| Crystal | Symmetry | System | experimental value | Functional | Remark | Result |
|---|---|---|---|---|---|---|
| La4Ni3Ge | Pmm2 | - | - | DFT (r2SCAN) | - | modulus of rigidity 16.4 GPa; Young's modulus E 45.1 GPa; transverse contraction ratio 0.37; density ρ 7.07 g/cm^3; bulk modulus under hydrostatic loading 59.2 GPa; universal elastic anisotropy index 1.4 |
| P6_3/mmc Nb2AlC(0001)/R-3m B6As(01-12) junction | - | - | - | r2SCAN+rVV10 | this method failed a lab check: work of separation | work of separation (WoS) 4.63 J/m^2 |
| RbPtF6 | P-1 | - | - | DFT (r2SCAN) | - | NN Pt–F separation 1.88 Å; NN Rb–F separation 2.90 Å |
| CrZnAl2 | I-4m2 | - | - | DFT (r2SCAN) | - | modulus of rigidity 71.7 GPa; Young's modulus E 172 GPa; transverse contraction ratio 0.20; density ρ 4.89 g/cm^3; bulk modulus under hydrostatic loading 94.4 GPa; universal elastic anisotropy index 0.50 |
| Sr2Mg6Al3 | P-62m | - | - | DFT (r2SCAN) | - | ρλ product along the least favorable axis 31.0 ×10⁻¹⁶ Ω m² |
| Ti2Ni2Pd2InAl | P-4m2 | - | - | DFT (r2SCAN) | - | real relative permittivity (n² − k²) at 633 nm 6.7; optical dielectric constant (imaginary part, 633 nm) 17 |
| Cs2KInBr4 | I4/mmm | - | - | DFT (r2SCAN) | - | formation energy -1.74 eV/atom |
| V6IrAu | Pm-3 | neutral Au_V center, 32-atom host supercell | - | hybrid DFT (HSE06) | - | density of states N(E) averaged over approximately EF ± 0.4 eV 0.731 states/eV per atom |
| Y6Mg5Au | Cmmm | - | - | DFT (r2SCAN) | - | Y-4d N(EF) per eV per Y atom 1.21; Au-5d N(EF) per eV per Au atom 0.12 |
| K2PbMnI6 | R-3 | - | - | r2SCAN+U+rVV10 | - | E_above_hull 49 meV atom⁻¹; density ρ 4.46 g/cm^3; heat of formation with spin-orbit effects included -1.069 eV/atom |
| Fm-3m Pt(111)/R-3c PrAlO3(0001) junction | - | - | - | r2SCAN+rVV10 | - | shortest nearest-neighbor distance across the interface 2.09 Å; dipole-induced potential shift at the interface 1.34 eV |
| ScPt | Cmcm | - | ScPt (Pm-3m): volume 17.48 Å³/atom (diffraction) | rev-vdW-DF2 | - | average volume per atom 18.5 Å^3/atom |
| clinopyroxene NaCrGe2O6 | - | - | - | r2SCAN+U | - | average on-site force constant of Na 52 N/m; average on-site force constant of Cr 344 N/m; average on-site force constant of Ge 591 N/m; average on-site force constant of O 279 N/m |
| Ca3Al2O6 | R-3 | - | - | a hybrid's calculation of manganese's light (HSE06 ΔSCF on r2SCAN+U's structure, scaled to measurement) | - | photon energy of Mn(II) emission 1.72 eV |
| alpha-HgI2 | - | - | Debye temperature 94 K (tetragonal, 293 K, from elastic constants, Hill average from single-crystal constants, ultrasonic pulse) | r2SCAN+rVV10 | - | maximum phonon wavenumber 136 cm⁻¹; average phonon frequency 71 cm⁻¹; Debye temperature from the mean phonon frequency 135 K; widest phononic band gap 46 cm⁻¹; ZPVE 13.1 meV atom⁻¹; isochoric specific heat capacity (298 K) 0.162 J/g·K |
| Y3TaO7 | C222_1 | N_O center, 4b position, fractional coordinates 0, 0.43, 0.25 | - | r2SCAN with HSE06 band edges | - | (3+/2+) CTL below the CBM 4.55 eV |
| La2MnAl3 | R-3m | - | - | DFT (r2SCAN) | - | real relative permittivity (n² − k²) at 633 nm -5.9; optical dielectric constant (imaginary part, 633 nm) 24 |
| Li10N3Cl | P-6m2 | - | - | DFT (r2SCAN) | - | density ρ 1.38 g/cm^3 |
| Cu2Mg2O3 | P4/mmm | - | - | DFT (r2SCAN) | - | net spin moment 0.00 Bohr magnetons per atom |
| SrFeTa2N4 | Cmcm | - | - | DFT (r2SCAN) | - | density of states at the Fermi energy 0.13 per eV per atom |
| Ni7Rh2Pd | P-1 | - | - | r2SCAN with spin–orbit coupling | - | spin contribution to the magnetization 0.75 T |
| K3LiPd2O6 | C2/m | - | - | DFT (r2SCAN) | - | density of states effective mass for electrons 6.6 m0; CB effective density of states at room temperature 4.3e+20 cm⁻³; energy separation between the two lowest conduction bands 0.17 eV; mh* 2.3 m0; hole DOS mass mdh 4.0 m0; hole effective density of states (Nv) at room temperature 2e+20 cm⁻³ |
| Cr3B7O13Br | F-43c | - | - | r2SCAN+U and HSE06 | signs depend on the cell's orientation | e14 coefficient 0.50 C m⁻² |
| ordered CsI0.8Cl0.2 | Immm | - | - | r2SCAN+rVV10 | - | me* along b 0.37 m0; electron effective mass along the c axis 0.38 m0; electron effective mass along the a axis 0.39 m0 |